Simulation summary

clerite (MnSb2S4) | r2SCAN+rVV10 | formation enthalpy: -0.54 eV/atom
rhombohedral Pd3Te2Se6 (#148) | r2SCAN | orbital-resolved DOS at EF for Pd 4d (eV⁻¹ per Pd atom): 0.61 | orbital-resolved DOS at EF for Te 5s (eV⁻¹ per Te atom): 0.043 | orbital-resolved DOS at EF for Te 5p (eV⁻¹ per Te atom): 0.45 | orbital-resolved DOS at EF for Se 4p (eV⁻¹ per Se atom): 0.53
Ta2CoAs (Amm2) | r2SCAN | intraband plasma frequency: 2.82 eV | rms band velocity at the Fermi level: 2.98 ×10⁵ m/s | ρ0 × λ: 19.7 ×10⁻¹⁶ Ω m² | min. plasma freq.: 2.35 eV | largest principal value of ωp: 3.47 eV | product of bulk resistivity and mean free path (ρ0λ) along the optimal axis: 13.3 ×10⁻¹⁶ Ω m²
ZnTaO3F (P-1) | r2SCAN shifted to the HSE06 gap | n(589 nm) at 36° from the b axis: 1.83 | real part of the refractive index at 589 nm with the electric field 37° off the a axis: 1.88 | n (λ = 589 nm, E at 12° to c): 1.99
cubic Sc6Os7Al16 (#225), 189Os Mössbauer spectroscopy | r2SCAN | average Mössbauer isomer shift with respect to the iridium-189 source: -0.52 mm/s
monoclinic Tl2SrFeCl6 (#14) | r2SCAN+U+rVV10 | energy above the convex hull: 45 meV per atom | mass density: 4.62 g/cm³ | heat of formation with spin-orbit effects included: -1.625 eV/atom
orthorhombic K2MgCuH5 (#36) | r2SCAN | bandgap (r2SCAN, SOC not included): 2.48 eV
Fm-3m Rb2Se(111) on P-3m1 CaZn2As2(0001) | r2SCAN+rVV10 | work of separation per unit area: 0.35 J/m^2 | minimum atom–atom distance between film and substrate: 2.42 angstrom | interface dipole barrier: -1.82 eV
ferroelectric lithium tantalate, at 15 GPa | HSE06+BSE | binding energy of the lowest Q = 0 exciton: 0.568 eV | excitation energy of the lowest-lying bright excitonic state: 5.292 eV | 589 nm refractive index with excitonic contributions included: 2.293; vs measured: LiTaO3 (R3c) at ambient pressure: refractive index 2.18
tetragonal CuBe2GaSe4 (#121), hole transport | HSE06 + SOC | Seebeck coefficient S at room temperature and doping concentration 1e+18 cm⁻³: 438 μV/K | Seebeck coefficient S at room temperature and doping concentration 1e+19 cm⁻³: 258 μV/K | Seebeck coefficient S at room temperature and doping concentration 1e+20 cm⁻³: 135 μV/K | Seebeck coefficient S at room temperature and doping concentration 1e+21 cm⁻³: 52 μV/K
orthorhombic Pd4Ga (#65) | PET-OMat-S (machine-learned potential) | frequency of the lowest Γ-point optical mode (negative values denote imaginary frequencies): 103.8 cm⁻¹
Heusler Pd2MnAl (Fm-3m), (111) surface, ending in half a plane of Pd over Mn | r2SCAN | workfunction: 4.14 eV
a-O-In-Ga-Zn (14.3 at.% In, 14.3 at.% Ga and 14.3 at.% Zn, balance O), substitutional Pt on the In site (Pt_In), site average | HSE06 (remark: this method failed its lab check; a learned potential made the glass) | trap level Et − Ev (0/+1): 1.89 eV | trap depth Ec − Et (0/+1): 0.80 eV | trap level Et − Ev (-1/0): 2.39 eV | trap depth Ec − Et (-1/0): 0.30 eV | trap level Et − Ev (-3/-2): 2.86 eV | trap depth Ec − Et (-3/-2): -0.13 eV
Zn2ScPd3 (P4/mmm) | PET-OMat-S (machine-learned potential) | bulk modulus B0: 123 GPa
hexagonal LaSiO3F (#190), (10-12) slab, F termination above SiO2 | r2SCAN | energy of filled surface states above the top of the valence band: 1.29 eV | unoccupied surface-state depth (Ec − Ess): 0.35 eV | tensile surface stress τ averaged over in-plane directions: 0.0 N/m
GdRh3C (Pm-3m) | MS-B86bl | net spin moment: 1.40 μB per atom; vs measured: saturation moment per atom 1.368 μB (cubic perovskite, ceramic, 2 K, isothermal magnetisation)
orthorhombic FeCo3 (#51) | r2SCAN + SOC | total spin magnetisation (μ₀M_spin): 2.24 T
hexagonal ScIrAl (#189) | PBEsol | average volume per atom: 16.8 Å³ per atom
trigonal KBiGeTe3 (#156) | r2SCAN+rVV10 | energy above the convex hull: 35 meV per atom | cohesive energy: 2.98 eV/atom | mass density: 5.90 g/cm³ | heat of formation with spin-orbit effects included: -0.433 eV/atom
hexagonal La2Os2Cl (#194) | r2SCAN+rVV10 | perceptual lightness L*: 68 | CIELAB a* (+ red, − green): 0.00 | b* (CIELAB color): 2 | chroma (C*ab): 2
orthorhombic Cu2SbTe (#38) | PBEsol (remark: without LO-TO splitting) | maximum zone-center phonon frequency (no LO-TO splitting): 231 cm⁻¹
tetragonal Sc2WO6 (#136), C_O, Wyckoff position 8j (0.31, 0.31, 0.35) | r2SCAN with HSE06 band edges (remark: further charges may be stable) | no. of unpaired electrons for defect charge +4: 0.00 | no. of unpaired electrons for defect charge +3: 1 | no. of unpaired electrons for defect charge -2: 0.00
Al0.0625Ga0.9375N/In0.1875Al0.5Ga0.3125N on GaN(10−10) | HSE06 + SOC | barrier height for electrons going from Al0.0625Ga0.9375N to In0.1875Al0.5Ga0.3125N: -0.0512 eV | calculated band gap Eg of Al0.0625Ga0.9375N: 3.32 eV | calculated band gap Eg of In0.1875Al0.5Ga0.3125N: 3.41 eV
orthorhombic Sr2MgZrS5 (#36) | r2SCAN | largest thickness-shear coupling k²: 2.8 % | highest e31,f under substrate clamping: 0.30 C/m2 | maximum thin-film energy harvesting figure of merit: 0.58 GPa